Heat capacity at 300 K: calculated and measured

### MgV2O6 (C2/m)
| source | value | notes |
|---|---|---|
| expt. | 165.5 J/(mol K) | heat capacity, 295.95 K |
| expt. | 39.47 cal/(mol K) | heat capacity, 298 K |
| expt. | 156.35 J/(mol K) | heat capacity, 298 K |
| PBEsol | 164.1 J/(K mol MgV2O6) | calculated |

### otavite (CdCO3) (R-3c)
| source | value | notes |
|---|---|---|
| expt. | 82 J/(mol K) | heat capacity, 298 K |
| expt. | 82.39 J/(mol K) | heat capacity, G0_2 (calcite type), 298.15 K |
| expt. | 82.4 J/(mol K) | heat capacity, 298 K |
| PBEsol, quasi-harmonic to first order, at constant pressure, with the electrons' part, if any | 82 J/(K mol CdCO3) | calculated |
| r2SCAN | 80.9 J/(K mol CdCO3) | calculated |
| PBEsol | 81.85 J/(K mol CdCO3) | calculated |
| PET-OMAD-S (machine-learned potential) | 82.25 J/(K mol CdCO3) | calculated |

### Cu2ZnSnS4 (I-4)
| source | value | notes |
|---|---|---|
| expt. | 190 J/(mol K) | heat capacity, polycrystal, 295 K, relaxation calorimetry |
| r2SCAN | 184 J/(K mol Cu2ZnSnS4) | calculated |

### CdO (Fm-3m)
| source | value | notes |
|---|---|---|
| expt. | 43.4 J/(mol K) | heat capacity, rock-salt |
| expt. | 43.6 J/(mol K) | heat capacity, rock-salt, 298 K |
| expt. | 43.43 J/(mol K) | heat capacity, B1, 298 K |
| LDA | 45.34 J/(K mol CdO) | calculated |
| r2SCAN | 45.1 J/(K mol CdO) | calculated |
| PBEsol | 45.72 J/(K mol CdO) | calculated |
| PET-OMAD-S (machine-learned potential) | 45.68 J/(K mol CdO) | calculated |
| PBE | 46.26 J/(K mol CdO) | calculated |

### Cu3Sn (Pmmn)
| source | value | notes |
|---|---|---|
| expt. | 101 J/(mol K) | heat capacity, orthorhombic Cu3Ti type |
| a learned potential, quasi-harmonic to first order, at constant pressure, on a structure that the potential relaxed and DFT didn't | 100 J/(K mol Cu3Sn) | calculated |

### Ti2O3 (R-3c)
| source | value | notes |
|---|---|---|
| expt. | 97.4 J/(mol K) | heat capacity, corundum structure, 300 K |
| expt. | 97.3 J/(mol K) | heat capacity, α, 298.16 K, 99.4% pure sample |
| expt. | 97.4 J/(mol K) | heat capacity, 298.15 K, evaluated compilation |
| expt. | 95.8 J/(mol K) | heat capacity, 298.15 K |
| a learned potential, quasi-harmonic to first order, at constant pressure, without any electrons' part, on a structure that the potential relaxed and DFT didn't | 93.5 J/(K mol Ti2O3) | calculated |

### Te (P3121)
| source | value | notes |
|---|---|---|
| expt. | 25.6 J/(mol K) | heat capacity, γ-Se type |
| PET-OMAD-S (machine-learned potential) | 24.55 J/(K mol Te) | calculated |
| PBEsol | 24.86 J/(K mol Te) | calculated |
| r2SCAN | 25.14 J/(K mol Te) | calculated |

### AlB2-type TiB2 (P6/mmm)
| source | value | notes |
|---|---|---|
| expt. | 45.24 J/(mol K) | heat capacity, 303.15 K |
| r2SCAN | 43.92 J/(K mol TiB2) | calculated |
| PBEsol, quasi-harmonic to first order, at constant pressure | 44.1 J/(K mol TiB2) | calculated |
| PBE | 44.55 J/(K mol TiB2) | calculated |
| PET-OMAD-S (machine-learned potential) | 44.43 J/(K mol TiB2) | calculated |
| PBEsol | 43.68 J/(K mol TiB2) | calculated |

### B20 FeGe (P213)
| source | value | notes |
|---|---|---|
| expt. | 51.7 J/(mol K) | heat capacity, cubic B20, single crystal, 298 K, heat-pulse calorimetry |
| r2SCAN | 48.8 J/(K mol FeGe) | calculated |

### α-SnS (Pnma)
| source | value | notes |
|---|---|---|
| expt. | 49.25 J/(mol K) | heat capacity, 298 K |
| expt. | 49.3 J/(mol K) | heat capacity, 298 K |
| expt. | 49.3 J/(mol K) | heat capacity, 298.15 K, evaluated compilation |
| expt. | 49.26 J/(mol K) | heat capacity, 298 K |
| r2SCAN | 47.66 J/(K mol SnS) | calculated |

### NaCl-type SrS
| source | value | notes |
|---|---|---|
| expt. | 48.7 J/(mol K) | heat capacity, 298 K |
| expt. | 48.7 J/(mol K) | heat capacity, 298.15 K, evaluated compilation |
| expt. | 49 J/(mol K) | heat capacity |
| PBE | 48.4 J/(K mol SrS) | calculated |
| LDA | 47.82 J/(K mol SrS) | calculated |
| PBEsol, quasi-harmonic to first order, at constant pressure | 48.2 J/(K mol SrS) | calculated |
| r2SCAN | 48 J/(K mol SrS) | calculated |
| PBEsol | 48.1 J/(K mol SrS) | calculated |

### Ba2TiO4 (P21/c)
| source | value | notes |
|---|---|---|
| expt. | 145.59 J/(mol K) | heat capacity, 298 K |
| expt. | 149.2 J/(mol K) | heat capacity, 298.42 K |
| r2SCAN | 145.6 J/(K mol Ba2TiO4) | calculated |

### alpha-MnSe (Fm-3m)
| source | value | notes |
|---|---|---|
| expt. | 51 J/(mol K) | heat capacity, 298.15 K, evaluated compilation |
| expt. | 51.05 J/(mol K) | heat capacity, α, 298.15 K |
| r2SCAN+U, quasi-harmonic to first order, at constant pressure, with the electrons' part, if any | 49.6 J/(K mol MnSe) | calculated |
| r2SCAN, quasi-harmonic to first order, at constant pressure, with the electrons' part, if any | 49.6 J/(K mol MnSe) | calculated |

### layered perovskite Sr2TiO4
| source | value | notes |
|---|---|---|
| expt. | 143.6 J/(mol K) | heat capacity, 298.16 K |
| expt. | 34.34 cal/(mol K) | heat capacity, 298 K |
| expt. | 144 J/(mol K) | heat capacity, 298 K |
| r2SCAN | 146.3 J/(K mol Sr2TiO4) | calculated |
| r2SCAN, quasi-harmonic to first order, at constant pressure, with the electrons' part, if any | 146.3 J/(K mol Sr2TiO4) | calculated |

### Cu (Fm-3m)
| source | value | notes |
|---|---|---|
| expt. | 24.2 J/(mol K) | heat capacity, normal conditions |
| expt. | 24.5 J/(mol K) | heat capacity, fcc, 293 K |
| expt. | 24.4 J/(mol K) | heat capacity, 297 K, commercially pure |
| LDA | 24.11 J/(K mol Cu) | calculated |
| r2SCAN | 24.29 J/(K mol Cu) | calculated |
| PBEsol | 24.24 J/(K mol Cu) | calculated |
| PET-OMAD-S (machine-learned potential) | 24.19 J/(K mol Cu) | calculated |
| PBE | 24.6 J/(K mol Cu) | calculated |

### rutile MgF2 (P42/mnm)
| source | value | notes |
|---|---|---|
| expt. | 61.6 J/(mol K) | heat capacity, 298 K |
| expt. | 61.59 J/(mol K) | heat capacity, sellaite, 298 K |
| r2SCAN | 60.18 J/(K mol MgF2) | calculated |
| PBEsol | 61.26 J/(K mol MgF2) | calculated |
| first-order quasi-harmonic phonons in HSE06 (with r2SCAN's k-mesh correction) | 61.8 J/(K mol MgF2) | calculated |